Calculated properties

r2SCAN+DMFT at 600 K with a fixed double counting, paramagnetic predicts that LaThCo4B4 (space group P4/mmm) (double counting: fixed, bands: r2scan, kelvin: 600) has a DMFT gap in the paramagnetic phase of 0.0 eV, a correlation-induced mass enhancement calculated with DMFT of 1.11, a Sommerfeld constant per formula unit calculated within DMFT of 7.4 mJ/(mol K²), a maximum single-axis long-lived local moment of the paramagnetic phase from DMFT of 0.03 Bohr magnetons and a maximum DMFT instantaneous local moment √⟨m_z²⟩ of 1.39 Bohr magnetons.
PBEsol+DMFT at 600 K with a fixed double counting, paramagnetic predicts that YFeRhSi$_{2}$ (space group P4/nmm, no. 129) (double counting: fixed, bands: pbesol, kelvin: 600) has a DMFT gap in the paramagnetic phase of 0.0 eV, a correlation-induced mass enhancement calculated with DMFT of 1.60, a Sommerfeld constant per formula unit calculated within DMFT of 13.4 mJ/(mol K²), a maximum single-axis long-lived local moment of the paramagnetic phase from DMFT of 0.80 Bohr magnetons and a maximum DMFT instantaneous local moment √⟨m_z²⟩ of 1.90 Bohr magnetons.
r2SCAN+DMFT at 600 K with a fixed double counting, paramagnetic gives kagome FeSn (double counting: fixed, kelvin: 600) a DMFT gap in the paramagnetic phase of 0.0 eV and a maximum single-axis long-lived local moment of the paramagnetic phase from DMFT of 1.53 Bohr magnetons. In experiments on FeSn (P6/mmm), the band gap is 0 eV (metallic, no gap).
r2SCAN+DMFT at 600 K with a fixed double counting, paramagnetic gives FePd2Au (space group P4/mmm) (double counting: fixed, bands: r2scan, kelvin: 600) a DMFT gap in the paramagnetic phase of 0.0 eV, a maximum single-axis long-lived local moment of the paramagnetic phase from DMFT of 2.99 Bohr magnetons and a maximum DMFT instantaneous local moment √⟨m_z²⟩ of 3.10 Bohr magnetons.
r2SCAN+DMFT at 600 K with a fixed double counting, paramagnetic predicts that ZrTi3N (space group Pm-3m) (double counting: fixed, bands: r2scan, kelvin: 600) has a DMFT gap in the paramagnetic phase of 0.0 eV, a correlation-induced mass enhancement calculated with DMFT of 1.12, a Sommerfeld constant per formula unit calculated within DMFT of 10.8 mJ/(mol K²), a DMFT persistent local moment of 0.14 Bohr magnetons and an instantaneous local moment from dynamical mean-field theory of 1.56 Bohr magnetons.
r2SCAN+DMFT at 600 K with a fixed double counting, paramagnetic gives HfFeP (space group Pnma, no. 62) (double counting: fixed, bands: r2scan, kelvin: 600) a DMFT gap in the paramagnetic phase of 0.0 eV, a correlation-induced mass enhancement calculated with DMFT of 1.30, a Sommerfeld constant per formula unit calculated within DMFT of 6.6 mJ/(mol K²), a maximum single-axis long-lived local moment of the paramagnetic phase from DMFT of 0.20 Bohr magnetons and a maximum DMFT instantaneous local moment √⟨m_z²⟩ of 1.67 Bohr magnetons.
r2SCAN+DMFT at 600 K with J = 1 eV and a fixed double counting, paramagnetic predicts that NiFe$_{2}$S$_{3}$ (space group R-3c, no. 167) (j: 1.0, double counting: fixed, bands: r2scan, kelvin: 600) has a DMFT gap in the paramagnetic phase of 0.0 eV, a maximum single-axis long-lived local moment of the paramagnetic phase from DMFT of 2.17 Bohr magnetons and a maximum DMFT instantaneous local moment √⟨m_z²⟩ of 2.59 Bohr magnetons.
r2SCAN+DMFT at 600 K, paramagnetic predicts that HfTa$_{3}$N$_{6}$ (space group P2$_{1}$/m, no. 11) (double counting: following, bands: r2scan, kelvin: 600) has a DMFT gap in the paramagnetic phase of 0.0 eV, a correlation-induced mass enhancement calculated with DMFT of 1.03, a Sommerfeld constant per formula unit calculated within DMFT of 2.9 mJ/(mol K²), a DMFT persistent local moment of 0.08 Bohr magnetons and an instantaneous local moment from dynamical mean-field theory of 1.455 Bohr magnetons.